| Crystal | Space group | System | Theory | Remark | Result | measured |
|---|---|---|---|---|---|---|
| MoTe2 | P21/m | dilute Ta solute | r2SCAN+rVV10 | it replaces Mo | heat of solution at saturation -0.05 eV; change of volume 2.6 Å³ per solute atom | - |
| Y2MgSe4 | Fd-3m | Ca atom occupying an Y lattice site, optimal growth conditions for forming the defect | r2SCAN+rVV10 with HSE06 band edges | further charges may be stable | formation energy with Fermi level in mid gap 0.74 eV | - |
| URu2Si2 | I4/mmm | - | r2SCAN+D3 | the same as without the splitting, since it is a metal in r²SCAN+D3 | highest phonon at Γ with LO-TO splitting 432 cm⁻¹ | - |
| monoclinic ZnMoO4 | - | - | DFT-r2SCAN | - | energy above hull 0.0 meV/atom; cohesive energy 5.06 eV/atom; density 5.72 g/cm³ | ZnMoO4 (P-1): density 4.34 g/cm³ |
| Y3RuZn2 | P4/mmm | - | optB88-vdW | - | lowest optical phonon at the zone centre (negative if imaginary) 75.24 cm⁻¹ | - |
| GaAlSb2 | R3m | Si on Al's site | DFT-HSE06 | - | transition level above valence band (+1/0) 1.05 eV; transition level below conduction band (+1/0) 0.00 eV | - |
| Ra3HgNb2O9 | P-3m1 | - | DFT-r2SCAN | - | mean electron effective mass 1.10 electron masses | - |
| Pmmn Ag3Sn(001) on I-43m Pd16S7(110) | - | - | r2SCAN+rVV10 | - | work of separation 2.29 J/m²; shortest distance across 2.51 Å | - |
| NaBa2CsCl6 | R3 | - | BLYP | - | theoretical smallest direct gap 5.160 eV | - |
| Tl2Ca3O6 | Pbam | - | DFT-r2SCAN | - | mean Bader basin volume (Tl) 16.1 Å³; mean Bader basin volume (Ca) 11.8 Å³; mean Bader basin volume (O) 14.6 Å³ | - |
| WO(PO4) | Fddd | - | r2SCAN+U | - | nearest neighbours (P–O) 1.53 Å; nearest neighbours (W–O) 1.88 Å | - |
| Pt2Si(112) (I4/mmm)/Y2Ti2O7(110) (Fd-3m) interface | - | - | r2SCAN+rVV10 | - | shortest distance across 1.72 Å; interface dipole 2.11 eV | - |
| Ba2AsS3I | Pnma | Ba-site vacancy | the study of a defect in DD-RSH-CAM (with r2SCAN+rVV10's lattice and size correction) | - | defect's donor level by DD-RSH-CAM, below the conduction-band bottom 2.91 eV; defect's acceptor level by DD-RSH-CAM, above the valence-band top 1.22 eV; defect's deepest level by DD-RSH-CAM, from the nearer band edge 1.22 eV | - |
| zircon-type ZrSiO4(101)/Au(001) interface | - | - | r2SCAN+rVV10 | this method failed a lab check: a work of adhesion's change between two substrates | work of separation 0.92 J/m²; work of adhesion (at most twice the metal's surface energy) 0.92 J/m²; contact angle 110 degrees | - |
| MgFeCrO4 | Imma | temperature: 300, mass of: Mg, mass: 137.3 | Boltzmann equation in r2SCAN+U, with Mg's mass set to 137.3 | without scattering by spins | mean lattice thermal conductivity at 300 K by the Boltzmann equation in r2SCAN+U, with one element's mass changed 23.94 W/(m K); lattice thermal conductivity in its best direction at 300 K by the Boltzmann equation in r2SCAN+U, with one element's mass changed 25.74 W/(m K); lattice thermal conductivity in its worst direction at 300 K by the Boltzmann equation in r2SCAN+U, with one element's mass changed 22.98 W/(m K); ratio of the best direction's lattice thermal conductivity to the worst's at 300 K by the Boltzmann equation in r2SCAN+U, with one element's mass changed 1.12; mean lattice thermal conductivity with one isotope of each element at 300 K by the Boltzmann equation in r2SCAN+U, with one element's mass changed 25.39 W/(m K); lattice thermal conductivity along a at 300 K by the Boltzmann equation in r2SCAN+U, with one element's mass changed 23.10 W/(m K) | - |
| orthorhombic Ca2Ge | - | - | DFT-r2SCAN | - | formation energy -0.72 eV per atom | - |
| Ba2Sc2(B2O5)(BO3)2 | C2/c | (001) face, top layer a half-occupied layer of Sc2O2, then O | DFT-r2SCAN | - | mean surface energy 0.98 J/m²; filled surface states above valence top 0.28 eV; mean tensile surface stress averaged over directions 0.0 N/m | - |
| Li4Mo5O17 | P-1 | - | DFT-r2SCAN | - | electrons per atom (filled shells, Mo 4d) 3.4; band centre from the valence band top (filled shells, Mo 4d) -3.74 eV; electrons per atom (filled shells, O 2p) 4.8; band centre from the valence band top (filled shells, O 2p) -2.04 eV | - |
| W3MoSe2Te6 | P3m1 | ε_[1-100] = +2.4%, uniaxial | rVV10 | - | lowest optical phonon at the zone centre (negative if imaginary) 14.41 cm⁻¹ | - |
| Ca6MoO8 | I4/mmm | Ca 2p3/2 core level | DFT-HSE06 | - | binding energy from the valence band top 344.78 eV | - |
| C12H25NO5 | P1 | - | r2SCAN+rVV10 | - | mean Bader charge (C) 0.35 e; mean Bader charge (H) 0.13 e; mean Bader charge (O) -1.25 e; mean Bader charge (N) -1.14 e | - |
| Sc2NH2 | P-3m1 | - | DFT-r2SCAN | - | quadrupole coupling size (N) 0.026 MHz; highest NQR line (N) 0.020 MHz; field gradient Vzz (H) 0.11 ×10²¹ V/m²; field gradient's asymmetry (H) 0.00; quadrupole coupling size (H) 0.0074 MHz; highest NQR line (H) 0.0055 MHz | - |
| Zr2PSe2 | R-3m | (0001) face, top layer Se, then Zr | r2SCAN+rVV10 | - | cleavage energy 23.2 meV/Å²; tensile surface stress averaged over directions 0.0 N/m | - |
| Ba2MnPuO6 | Fm-3m | - | r2SCAN+U shifted to the HSE06 gap | - | direct absorption at 589 nm 38 per μm; efficiency of an ideal solar cell 0.5 μm thick by direct absorption 17.2 % | - |
| antiperovskite Sr3SnO | - | (100) face | DFT-r2SCAN | - | surface energy 0.86 J/m² | - |
| InRhF6 | C2/m | - | r2SCAN+rVV10 | - | energy above hull 79 meV/atom; cohesive energy 3.98 eV/atom; density 5.34 g/cm³ | - |
| Ti2MoFe | P4/mmm | - | DFT-r2SCAN | - | resistivity times mean free path along worst axis 28.7 ×10⁻¹⁶ Ω m² | - |
| MoSeS | P-6m2 | - | r2SCAN+SOC | The undoped crystal's own electrons and holes change the coefficient by 10 μV/K or more up to 10¹⁸ per cm³ at 600 K and up to 10¹⁹ at 900 K, and the second set's often at heavier doping and lower temperature too. Those values hang on the gap, and on giving electrons and holes the same relaxation time. r2SCAN usually makes a gap too narrow. HSE06 gives these bands a gap of 0.97 eV | undoped Seebeck coefficient with scattering by density of states (900 K) -97 μV/K | - |
| Ta2O5 | C2/m | - | DFT-HSE06 | - | theoretical least direct gap 4.64 eV; theoretical band gap with spin-orbit coupling 3.80 eV; theoretical least direct gap with spin-orbit coupling 4.59 eV | Ta2O5 (Amm2): band gap 4.0 eV (powder, diffuse reflectance); Ta2O5 (phase not stated): band gap 3.9 eV |
| Sr4ZnGa3 | Imm2 | - | DFT-r2SCAN | metallic, and in good metals electrons carry most of the heat | bulk over shear modulus 1.99; longitudinal sound speed 3.43 km/s; transverse sound speed 1.88 km/s; mean sound speed 2.10 km/s; Debye temperature 199 K; minimum lattice thermal conductivity 0.40 W/(m K) | - |
| SrZnAs2 | I4/mmm | - | DFT-r2SCAN | - | electrons per atom (filled shells, Zn 3d) 10; band centre from the Fermi level (filled shells, Zn 3d) -7.84 eV; electrons per atom (filled shells, As 4s) 1.8; band centre from the Fermi level (filled shells, As 4s) -10.70 eV; electrons per atom (filled shells, As 4p) 4.3; band centre from the Fermi level (filled shells, As 4p) -2.68 eV | - |
| La3Cr4AmO12 | Pm | - | r2SCAN+U | - | net magnetic moment 0.30 μB per atom | - |